DFT results

Formula & Symmetry & System & measured & Functional & Remark & Result \\
\hline
Hf6CoAs2 & P-62m & - & - & r2SCAN meta-GGA & - & formation energy -0.71 eV per atom \\
antiperovskite Lu3InN & Pm-3m & - & - & r2SCAN meta-GGA & - & formation energy -1.14 eV per atom \\
chalcopyrite cadmium germanium arsenide & - & - & - & PET-OMat-S (machine-learned potential) & - & volume 26.4 Å³ per atom \\
melt-quenched amorphous zirconium-silicon-oxygen (16.7 at.% Zr, 16.7 at.% Si and 66.7 at.% O) & - & Y(Zr) center, avg. over sites & - & HSE06 hybrid DFT & this method missed its lab check; a learned potential made the glass; only 1 of 6 sites gave a value & vertical level above valence band (charge -1 to 0) 0.12 eV; vertical level below conduction band (charge -1 to 0) 5.56 eV \\
Ti2Nb2VB6 & Cmmm & - & - & r2SCAN meta-GGA & - & states at the Fermi level per eV per atom of its element (Ti 3d) 0.36; states at the Fermi level per eV per atom of its element (Nb 4d) 0.35; states at the Fermi level per eV per atom of its element (V 3d) 0.56; states at the Fermi level per eV per atom of its element (B 2p) 0.035 \\
Ba5RhBr5 & C2/m & - & - & r2SCAN+rVV10 & - & nearest neighbours (Ba–Rh) 2.82 Å; nearest neighbours (Ba–Br) 3.28 Å \\
Zr2Mn12GaSn11 & P-6m2 & - & - & r2SCAN meta-GGA & - & magnetic moment 0.00 μB per atom \\
TiNb & P4/nmm & - & - & r2SCAN meta-GGA & - & absorption of a small sphere in water (400 to 700 nm) 16 μm²/μm³; absorption of a small sphere in water (700 to 1350 nm) 3.8 μm²/μm³ \\
Tl2ThSe3 & C2/m & - & - & r2SCAN+rVV10 shifted to the HSE06 gap & - & computed onset above band gap 0.27 eV; onset of direct absorption at 10 per μm 2.90 eV; direct absorption at 589 nm 0.00 per μm; efficiency of an ideal solar cell 0.5 μm thick by direct absorption 8.9 % \\
ordered YGa1.5Al1.5 & Pmmm & - & - & r2SCAN meta-GGA & - & nearest neighbours (Al–Al) 2.96 Å; nearest neighbours (Ga–Al) 2.97 Å; nearest neighbours (Y–Ga) 2.97 Å \\
La3Ga3Ir2O12 & Ia-3d & - & - & r2SCAN meta-GGA & - & computed least direct gap 1.91 eV \\
La3AuZn2 & P4/mmm & - & - & r2SCAN meta-GGA & - & shear modulus 26.2 GPa; Young's modulus 68.0 GPa; Poisson ratio 0.30; density 7.75 g/cm³; hydrostatic bulk modulus 56.0 GPa; universal anisotropy index 0.16 \\
Ca3Ga2N4 & C2/c & self-trapped hole & - & r2SCAN meta-GGA & no self-trapped carrier was found & trapping energy 0.00 eV \\
WRuCoPd & Pmmm & - & - & MS-B86bl & - & density of states within about 0.2 eV of the Fermi level 0.560 states/eV per atom; mean Fermi velocity 4.138 10⁵ m/s; spin polarisation near the Fermi level 13.66 %; largest spin moment on one atom 1.335 μB \\
Y2RhSbO7 & Imma & T = 600 K & - & r2SCAN meta-GGA & - & lattice thermal conductivity within one 100 nm grain (a) 2.7 W/(m K); lattice thermal conductivity within one 100 nm grain (b) 3.1 W/(m K); lattice thermal conductivity within one 100 nm grain (c) 2.8 W/(m K) \\
Ga12OS11 & P321 & - & - & HSE06+D3 & - & volume 20.3 Å³ per atom \\
dzharkenite (iron diselenide) & - & - & FeSe2 (Pnnm): formation enthalpy = -108.7 kJ/mol (298 K) & r2SCAN meta-GGA & - & formation energy -0.27 eV per atom \\
Mn3Sn & P63/mmc & - & C33 = 165.3 GPa (hexagonal kagome, antiferromagnetic, single crystal, 300 K, resonant ultrasound spectroscopy), C44 = 52 GPa (hexagonal kagome, antiferromagnetic, single crystal, 300 K, resonant ultrasound spectroscopy), C66 = 50.8 GPa (hexagonal kagome, antiferromagnetic, single crystal, 300 K, resonant ultrasound spectroscopy) & BEEF-vdW & - & elastic constant C33 125 GPa; elastic constant C44 49.5 GPa; elastic constant C66 55.2 GPa \\
sulfur & P3221 & uniaxial strain ε = +1.5% along [0001] & - & r2SCAN+D3(BJ) & - & energy relative to the unstrained cell 2.313 meV/atom; uniaxial stress, positive in tension 2.079 GPa \\
BaTbAgTe3 & Cmcm & - & - & r2SCAN+rVV10 & - & hole mass (along a) 0.27 m_e; hole mass (along c) 0.60 m_e; hole mass (along b) 0.74 m_e \\
hexagonal dysprosium hydroxide & P63/m & positive charge carriers (holes) & - & HSE06 hybrid DFT & - & Seebeck coefficient at 900 K (doping 1e+18 per cm³) 711 μV/K; Seebeck coefficient at 900 K (doping 1e+19 per cm³) 513 μV/K; Seebeck coefficient at 900 K (doping 1e+20 per cm³) 320 μV/K; Seebeck coefficient at 900 K (doping 1e+21 per cm³) 157 μV/K \\
Au5Bi2 & C2/m & - & - & r2SCAN meta-GGA & - & formation energy 0.05 eV per atom \\
Ba3Fe2GaO9 & P-3m1 & - & - & r2SCAN+U & - & electrons per atom (filled shells, Ga 4p) 0.7; band centre from the Fermi level (filled shells, Ga 4p) -3.99 eV; electrons per atom (filled shells, O 2p) 5.1; band centre from the Fermi level (filled shells, O 2p) -1.94 eV \\
Ag2InSeS2 & Cc & - & - & HSE06 hybrid DFT & doubtful: it includes the strain energy of another functional's geometry & formation energy -0.28 eV per atom \\
K3ScCl6 & R-3 & uniaxial strain ε = +1.6% along [0001] & - & MACE-MPA-0 (machine-learned potential) & - & lowest optical phonon at the zone centre (negative if imaginary) 44.22 cm⁻¹ \\
TlCuThSe3 & Cmcm & Nb(Th) center & - & r2SCAN+rVV10 with HSE06 band edges & - & unpaired electrons (charge +1) 0.00; unpaired electrons (charge 0) 1; unpaired electrons (charge -1) 2; unpaired electrons (charge -2) 3 \\
AgMg2InSe4 & I-42m & (001) surface plane, terminated by half a layer of Mg, with 2 Se beneath & - & r2SCAN+rVV10 & - & surface energy 0.80 J/m² \\
NbWS4 & Pm & - & - & r2SCAN+rVV10 & - & resistivity times mean free path along worst axis 891 ×10⁻¹⁶ Ω m² \\
Sc3Ni4P4 & Immm & - & - & r2SCAN meta-GGA & - & states at the Fermi level 0.29 per eV per atom \\
Rb7O2Br3 & I4/mmm & - & - & r2SCAN+rVV10 & - & electron mass (in the ab plane) 0.39 m_e; electron mass (along c) 0.43 m_e \\
Ta2CrZn & P4/mmm & - & - & HSE06 hybrid DFT & - & bulk modulus 196 GPa \\
gold(III) chloride & P21/c & +2.25% (001) biaxial strain, out-of-plane dimension fixed & - & HSE06+D3(BJ) & - & computed band gap 2.42 eV \\